Simulation summary

r2SCAN meta-GGA gives hexagonal Ta3Re3Si2B (space group P-62m) a net magnetic moment of 0.0 μB per atom.

Experimentally, FeNbO4 (P2/c) has a volume of 10.82 Å³/atom (diffraction). the learned potential PET-OMATPES, at its own relaxed structure and not DFT's gives FeNbO4 (space group I-4m2) a volume in a learned potential, at its own relaxed structure of 12.54 Å³ per atom, a formation energy in a learned potential, at its own relaxed structures of -2.190 eV per atom and an energy above rivals in a learned potential, at its own relaxed structures of 113 meV per atom.

r2SCAN meta-GGA gives Li5BiS4 (space group R-3m) a density of 3.35 g/cm³, an energy above competing phases of 18 meV/atom and a cohesive energy of 3.43 eV/atom.

rev-vdW-DF2 gives PtI2Br2 (space group Cmmm) a density of 6.64 g/cm³, an energy above competing phases of 92 meV/atom and a states at Fermi level of 0.50 per eV per atom.

DFT (PBEsol) gives trigonal MgBe2P2 (space group P-3m1) a formation energy of -0.5 eV per atom.

r2SCAN+rVV10 gives orthorhombic ZnAl2SiP4 (space group P2221) a formation energy of -0.5 eV per atom.

WC gives tetragonal TiCu2Al (space group P4mm) a density of states within about 0.2 eV of the Fermi level of 0.634 states/eV per atom and a mean Fermi velocity of 3.630 10⁵ m/s.

r2SCAN meta-GGA gives trigonal Rb2TlI3 (space group P-3m1) a change of the mean refractive index with pressure of 49.51 10⁻³ per GPa, a largest stress-optic coefficient of 73.96 per TPa and a largest acousto-optic figure of merit for longitudinal sound of 162.6 10⁻¹⁵ s³/kg.

PET-OMAD-S (machine-learned potential) gives Ir3Cu (space group P-6m2) a lowest optical phonon at the zone centre (negative if imaginary) of 84.58 cm⁻¹.

r2SCAN meta-GGA gives tetragonal BaScSn (space group I4/mmm) a density of 4.82 g/cm³, an energy above competing phases of 44 meV/atom and a cohesive energy of 3.78 eV/atom.

r2SCAN+rVV10 predicts that monoclinic TlSr2AsTe4 (space group Cm) has a formation energy of -1.0 eV per atom.

r2SCAN meta-GGA predicts that orthorhombic Zr2FeSb2 (space group Pmc21) has a density of 7.42 g/cm³, an energy above competing phases of 75 meV/atom, a cohesive energy of 4.80 eV/atom and a states at Fermi level of 0.56 per eV per atom.

r2SCAN+rVV10 predicts that tetragonal KMg4As3 (space group P4/mmm) (remark: without LO-TO splitting) has a highest zone-center phonon frequency of 319 cm⁻¹.

r2SCAN meta-GGA predicts that orthorhombic HfNiAl (space group Pnma) has a volume of 16 Å³ per atom.

DFT (PBE) gives cubic TmPt2Sn (space group Fm-3m) a volume of 19 Å³ per atom.

DFT (PBEsol) gives orthorhombic Cu2MnPtS4 (space group Fmm2) a net magnetic moment of 0.2 μB per atom.